Experiment gives Ga2S3 (Cc) an optical gap of 3.44 eV (α, monoclinic). With HSE06, we obtain for α′-gallium(III) sulfide [Cc] a calculated energy band gap of 3.0 eV.
Experiment gives W (Im-3m) a volume of 15.85 Å³/atom (diffraction). Calculations on W (tungsten) with r2SCAN yield a V/N of 16 Å³/atom.
Calculations on Hf2Pd3Cu2 [C2/m] with r2SCAN yield an interband part of Im ε(ω) at a photon energy of 3 eV of 18 and an interband part of Im ε(ω) at a photon energy of 5 eV of 12.
With r2SCAN+rVV10, we obtain for BaCuSnP [P4/nmm] a density of states at the Fermi level with spin-orbit coupling of 0.59 per eV per atom.
With r2SCAN+rVV10 shifted to the HSE06 gap, we obtain for Sr₆As₂PN [P2₁/c] a refractive index n (λ → ∞) of 2.66, an electronic contribution to the dielectric constant of 7.09, a real refractive index (589 nm) of 3.20, a double refraction at long wavelengths of 0.074, a birefringence at 589 nm of 0.270 and a photon energy at which the direct absorption coefficient reaches 1 μm⁻¹ of 1.58 eV.
Calculations on RuIrO₄ [I4₁md] with r2SCAN yield a ρλ along the worst axis of 50.4 ×10⁻¹⁶ Ω m².
With r2SCAN, we obtain for HfTa2Fe9 [R-3m] a Hf 5d projected DOS at the Fermi level (states/eV per Hf atom) of 0.32, a Ta 5d projected DOS at the Fermi level (states/eV per Ta atom) of 0.71 and a Fe 3d projected DOS at the Fermi level (states/eV per Fe atom) of 0.41.
Calculations on silver at the rhodium position in C15 LaRh₂ [Fd-3m] (1 in 16) with optPBE-vdW (remark: doubtful: it includes the strain energy of another functional's geometry) yield a ΔE_sub of 0.8 eV.
Calculations on NaCdInBi2 [P2/m] with r2SCAN+rVV10 yield a modulus of elasticity in shear of 13 GPa and an elastic modulus of 34 GPa.
With r2SCAN, we obtain for Sr3Cu4As4 [P-3m1] a mean atoms-in-molecules (AIM) basin volume for Sr of 18.8 Å3, a mean atoms-in-molecules (AIM) basin volume for Cu of 16.8 Å3 and a mean atoms-in-molecules (AIM) basin volume for As of 28.4 Å3.
Calculations on MgCd₂SeTe₂ [Cm] (at 4 GPa) with PBEsol yield a min. optical phonon freq. at Γ (imag. as negative) of 26.42 cm⁻¹, a mean phonon thermal conductivity κph at a temperature of 300 K of 1.452 W/(m K) and an average lattice thermal conductivity of the isotopically pure crystal at room temperature of 1.458 W/(m K).
Calculations on FeIrCo₄ [Pmmm] with HSEsol (remark: not the ground state) yield a net spin moment of 2.0 μ_B/atom.
With r2SCAN+rVV10, we obtain for RbRuHCl₆ [P-1] an average net Bader charge per Rb atom of 0.89 e, an average net Bader charge per Ru atom of 1.42 e, an average net Bader charge per H atom of 0.42 e and an average net Bader charge per Cl atom of -0.45 e.
Calculations on Li2In2Te3S [C2] with r2SCAN+rVV10 yield an average net Bader charge per Li atom of 0.88 e, an average net Bader charge per In atom of 0.97 e, an average net Bader charge per Te atom of -0.84 e and an average net Bader charge per S atom of -1.17 e.
With r2SCAN, we obtain for BaRuO₄ [I4₁/a] (on the lattice of CaRuO4) a largest local magnetic moment (spin contribution) of 1.085 μ_B.
With r2SCAN+rVV10, we obtain for cubic LuRh₂(100) on tetragonal Cu₂WS₄(001) (remark: this method failed a lab check: work of separation) a work of separation per unit area of 1.81 J m⁻².